Calculated properties

PBE predicts that L12 TiCo₃ (Pm-3m, No. 221) has a lowest plasma frequency of any direction of 4.67 eV, a highest plasma frequency of any direction of 4.67 eV, a root-mean-square Fermi velocity of 2.98 10⁵ m/s, a resistivity times mean free path of 8.1 10⁻¹⁶ Ω m², a resistivity times mean free path, along the best axis of 8.1 10⁻¹⁶ Ω m² and a resistivity times mean free path, along the worst axis of 8.1 10⁻¹⁶ Ω m².

rSCAN predicts that HfSiC₂ (P3m1, No. 156) has a lowest optical phonon at the zone centre (negative if imaginary) of 173.2 cm⁻¹.

HSE06 gives ordered Ba₀.₅Ca₀.₅P₃ (P1, No. 1) a calculated least direct gap of 0.80 eV.

r2SCAN+rVV10 predicts that CsLi₂BAs₂ (I4/mmm, No. 139) has an energy above competing phases of 101 meV/atom.

r2SCAN+rVV10 predicts that TlHg3O2F3 (Cmc21) has a density of 10.06 g/cm³ and a cohesive energy of 2.61 eV/atom.

HSE06 gives chalcopyrite cadmium germanium phosphide a calculated least direct gap of 1.67 eV, a density of 4.56 g/cm³ and an energy above competing phases of -14 meV/atom. Experiment gives CdGeP2 (I-42d) a band gap of 1.8 eV (0 K) and a density of 4.48 g/cm³ (chalcopyrite).

r2SCAN+rVV10 gives InVO4 (Cmcm) a density of 4.77 g/cm³, an energy above competing phases of -57 meV/atom and a cohesive energy of 5.48 eV/atom. As measured, InVO4 (phase not stated) has a density of 4.61 g/cm³ (crystalline phase).

PET-MAD-S 1.6 (machine-learned potential) gives titanium tungsten nitride (TiWN) (P3m1, No. 156) a lowest optical phonon at the zone centre (negative if imaginary) of 108.6 cm⁻¹.

r2SCAN+rVV10 predicts that PdTe₂ (palladium ditelluride) (P-3m1, No. 164) has a share of sunlight that a flat surface absorbs of 25 %, a plasmonic quality −ε1/ε2 at 633 nm of 1.05, a reflectance at 633 nm of 78 %, a transmittance of daylight through a film 10 nm thick of 21 % and a contrast of the reflectance between polarisations at 633 nm of 6 points.

r2SCAN predicts that rock-salt CsBr (Fm-3m) has a calculated band gap of 4.89 eV. Experimentally, CsBr (CsCl type, Pm-3m) has a band gap of 7.3 eV (mostly low-temperature values).

rSCAN gives ZnSe (zinc(II) selenide) (+2% uniaxial strain parallel to [001]) a volume of 22.7 Å³ per atom. In the lab, unstrained ZnSe (F-43m) shows a volume of 22.76 Å³/atom (diffraction).

r2SCAN predicts that ordered Sc₀.₅In₀.₅N (R-3m, No. 166) has a calculated widest gap near the Fermi level of 2.291 eV and a calculated gap between filled and empty levels of 2.291 eV.

r2SCAN predicts that Li₃CaCu₂ intermetallic (P6/mmm, No. 191) has a net magnetic moment of 0.00 μB per atom.

r2SCAN predicts that U3TiSb5 (P63/mcm) has a density of 9.87 g/cm³, an energy above competing phases of -62 meV/atom, a cohesive energy of 4.45 eV/atom and a states at Fermi level of 0.62 per eV per atom.

PET-OMat-S (machine-learned potential) gives titanium zirconium nitride (TiZr₂N₃) (P-3m1, No. 164) a volume of 11.3 Å³ per atom.

HSE06 gives Ge₂O₃S (C2, No. 5) a calculated band gap of 4.38 eV.